Simulation summary

Mg3RhPd2Ga3 [P-62m] / TM / density of states within about 0.4 eV of the Fermi level 0.418 states/eV per atom
tetragonal AgInGeTe4 [I-4], p-type transport / r²SCAN+SOC (remark: The undoped crystal's own electrons and holes change the coefficient by 10 μV/K or more up to 10¹⁸ per cm³ at 900 K, and the second set's often at heavier doping and lower temperature too. Those values hang on the gap, and on giving electrons and holes the same relaxation time. r2SCAN usually makes a gap too narrow. HSE06 gives these bands a gap of 1.10 eV) / highest power factor over relaxation time (with a coefficient of at least 100 microvolt per K, 600 K) 19 ×10¹⁰ W/(m K² s)
tetragonal SrLa2Sn9 [P4/mmm] / r2SCAN / mean Bader basin volume (Sr) 18.7 Å³ / mean Bader basin volume (La) 23.1 Å³ / mean Bader basin volume (Sn) 30.0 Å³
DyCl3 (001) (Cmcm) deposited on CsN3 (112) (I4/mcm) / r²SCAN+rVV10 with HSE06 band edges (remark: 4f levels left out) / valence offset (film less substrate) -1.85 eV / conduction offset (film less substrate) -2.47 eV
BaSi6–Si (001) interface, with segregated Be / r2SCAN / interface energy 0.33 J/m²
orthorhombic LaMgIr [Pnma] / r2SCAN / states at the Fermi level 0.49 per eV per atom
CoHPO3·H2O [Pca21] / r²SCAN+U+rVV10 / elastic constant (C44) 12.4 GPa / elastic constant (C55) 31.5 GPa / elastic constant (C66) 27.9 GPa
trigonal LaHfSbO6 [P-31c], at 300 K / r2SCAN / cubic forces at classical thermal displacements percent of harmonic 14 / four phonon percent of heat carrying phonons scattering 4 / tunnelling percent of conductivity 5
Sr2H2O2ClBr [P3m1] / r2SCAN / calculated smallest direct gap 5.149 eV
orthorhombic Sc3TaN4 [Cmmm] / r2SCAN / wavelength (dip in reflectance) 500 nm / reflectance (dip in reflectance) 4 %
orthorhombic HoMnO3 [Pnma] / r²SCAN+U / bulk modulus 179 GPa
KNbO3/Sr0.5Pb0.5TiO3, strained to PrScO3 (001) / a dielectric-dependent hybrid+SOC (remark: this method failed a lab check: barrier for electrons) / electron barrier from the first layer into the second 0.550 eV
monoclinic C4H9Br3FMnN [P2_1] / r²SCAN+rVV10 / field gradient Vzz (N) 1.59 ×10²¹ V/m² / field gradient's asymmetry (N) 0.74 / quadrupole coupling size (N) 0.788 MHz / highest NQR line (N) 0.737 MHz / field gradient Vzz (Mn) 0.87 ×10²¹ V/m² / field gradient's asymmetry (Mn) 0.70
orthorhombic Ho2Rh3Sn5 [Cmc2_1] / r2SCAN / elastic constant (C44) 37.8 GPa / elastic constant (C55) 54.7 GPa / elastic constant (C66) 46.6 GPa
brannerite-type MgV2O6 [C2/m], Mg_i defect, in the growth that favours it most / r²SCAN with HSE06 band edges (remark: further charges may be stable) / formation energy with Fermi level at valence band top (charge +2) -3.21 eV / formation energy with Fermi level at valence band top (charge +1) -0.40 eV
monoclinic SrSn2Cl6·5H2O [C2/c] / r²SCAN+rVV10 / energy above hull 2 meV/atom / cohesive energy 3.62 eV/atom / density 2.95 g/cm³ / formation energy with spin-orbit coupling -1.356 eV/atom
cubic Nb6MnMg [Pm-3], -2.4% uniaxial strain along [111] / r²SCAN+SOC / volume 17.1 Å³ per atom
LaHf5N4 [C2/m] / r2SCAN / calculated band gap 0.00 eV
monoclinic CuZn2AsO6 [C2/c] / r2SCAN / electron density of states mass 6.0 m_e / effective density of conduction states at 300 K 3.7e+20 per cm³ / distance to the next conduction band 0.09 eV / hole mass 10 m_e / hole density of states mass 14 m_e / effective density of valence states at 300 K 1.3e+21 per cm³
monoclinic Cu2PdO4 [C2/m] / r²SCAN+U / Neel temperature 45 K / mean field temperature 69 K / Curie Weiss temperature -8.0 K / magnon bandwidth 49 meV / fastest magnon speed 12 km/s / slowest magnon speed 4.7 km/s
orthorhombic Co3IrAlGa3 [Pmmm] / PBEsol / density of states within about 0.4 eV of the Fermi level 0.516 states/eV per atom / shear modulus (Hill average) 86.71 GPa / Young's modulus (Hill average) 228.8 GPa / highest zone-centre vibration of the computed cell 337.6 cm⁻¹ / energy of mixing from Co3IrAl4 and Co3IrGa4 in the Pmmm structure 12.11 meV/atom / Poisson's ratio (Hill average) 0.319
CsCl-type YTl [Pm-3m] / r2SCAN / reflectance (450 nm) 60 % / reflectance (550 nm) 64 % / reflectance (633 nm) 62 % / reflectance (650 nm) 61 %
monoclinic CaZnBi [C2/m] / r²SCAN+rVV10 / volume 27.6 Å³ per atom
ZnSe [R3m], +2% biaxial strain in the (0001) plane, other dimensions held / Stillinger-Weber (force field) / lowest optical phonon at the zone centre (negative if imaginary) 53.49 cm⁻¹
orthorhombic K2NaAlP2 [Ibam], Hg_Na defect, 10% Hg / r2SCAN / net spin moment of the cell 1 μB / largest spin moment on one atom 0.188 μB
NiAs-type PtSn [P63/mmc] / r2SCAN / reflectance (450 nm) 60 % / reflectance (550 nm) 57 % / reflectance (633 nm) 60 % / reflectance (650 nm) 59 %
orthorhombic BeGePAs [I2_12_12_1] / PBEsol (remark: doubtful) / static dielectric constant 13.0
Ta2Si–Si (001) interface, with segregated Ga / r²SCAN with HSE06 band edges (remark: this method failed its lab check) / electron barrier 0.42 eV / hole barrier 0.70 eV
trigonal Fe3Co3Cu4 [P3m1] / r2SCAN / density of states within about 0.2 eV of the Fermi level 0.699 states/eV per atom / spin polarisation near the Fermi level -59.46 % / largest spin moment on one atom 2.848 μB
tetragonal Cs3ZnBr5 [I4/mcm] / HSE06 / electronic permittivity 2.84 / refractive index 1.68 / birefringence 0.004 / reflectance below the gap 0.065 / electronic polarisability 30.7 Å³ per formula unit [lab value: refractive index = 1.682 (at 589 nm, least principal value)]
orthorhombic Li2MnH4 [Cmmm] / r2SCAN (remark: the crystal is unstable) / energy to give off H2 -0.21 eV per molecule
triclinic Ca3V10O25 [P1] / HSE06 / calculated least direct gap 1.72 eV